First-principles data

Crystal  Space group  System  Functional  Average volume per atom [Å³/atom]  lab value
NiTh2N3  Immm, #71  -  r2SCAN meta-GGA  14.2  -
BaTiFeH6  P-6m2, #187  -  r2SCAN meta-GGA  11.5  -
GeVO4  I41md, #109  -  r2SCAN meta-GGA  9.6  -
Rb2CrCl6  I4/mmm, #139  -  r2SCAN+rVV10  25.8  -
TiNb2  P-3m1, #164  -  DFT-LDA  16.9  -
SnPb2SiCGe3  Amm2, #38  -  PET-OMat-S (machine-learned potential)  25.7  -
PdH  R3m  -  r2SCAN meta-GGA  8.7  PdH (Fm-3m): volume 8.12 Å³/atom (diffraction)
Ca3Hg4Po  R-3m, #166  -  r2SCAN meta-GGA  28.2  -
LiPt2Cu  R3m  -  r2SCAN meta-GGA  13.7  -
NaCrCl3  Cc  -  r2SCAN+rVV10  22.0  -
Rb3PdAuO4  Cmcm, #63  -  r2SCAN meta-GGA  19.8  -
ThOs3C  Pm-3m  -  r2SCAN meta-GGA  15.3  -
perovskite potassium magnesium fluoride  Pm-3m, #221  -  DFT (PBEsol)  12.7  volume 12.67 Å³/atom (diffraction)
Mn3CP  I4/mcm, #140  -  r2SCAN meta-GGA  11.3  -
RbTlS  P3m1, #156  -  vdW-DF-cx  33.5  -
ordered AgBr0.75Cl0.25  Pm-3m, #221  -  GFN1-xTB (tight binding)  24.4  -
zavaritskite (bismuth oxyfluoride)  -  -  vdW-DF-cx  14.4  volume 14.66 Å³/atom (diffraction)
C15 TaV2  -  -  PET-OMAD-S (machine-learned potential)  14.6  volume 15.29 Å³/atom (diffraction)
BN (boron nitride)  F-43m, #216  +1% biaxial strain in the (111) plane  PW91  6.0  unstrained BN (F-43m): volume 5.91 Å³/atom (diffraction)
Cs3AcV2O8  P-3m1, #164  -  r2SCAN meta-GGA  20.8  -
ordered ZnS0.5Te0.5  P-4m2, #115  +2.4% biaxial strain in the (001) plane  DFT-LDA  23.2  -
LuTa4B5  Cmcm  -  DFT (PBE)  12.4  -
Ho2LuScS6  R3, #146  -  r2SCAN+rVV10  24.2  -
BaMo6S8  R-3  -  r2SCAN meta-GGA  20.1  volume 19.54 Å³/atom (177 K, diffraction)
Sc2SCl2  P-3m1, #164  -  r2SCAN+rVV10  20.6  -
BP (boron phosphide)  P63/mmc, #194  -  DFT (PBE)  10.3  BP (F-43m): volume 11.68 Å³/atom (diffraction)
BaNH (barium imide)  R3m, #160  -  r2SCAN meta-GGA  17.3  -
LiF (lithium fluoride)  -  -  DFT-LDA  7.6  volume 8.17 Å³/atom (diffraction)
Li2O  Fm-3m  -  PET-MAD-S 1.6+D3(BJ) (machine-learned potential)  7.7  volume 8.26 Å³/atom (diffraction)
CuVF7  P21/m, #11  -  r2SCAN+U  13.8  -
Na2TiS3  C2/m, #12  -  r2SCAN+rVV10  19.2  -
SrMo6Se2S6  R-3, #148  -  r2SCAN meta-GGA  19.9  -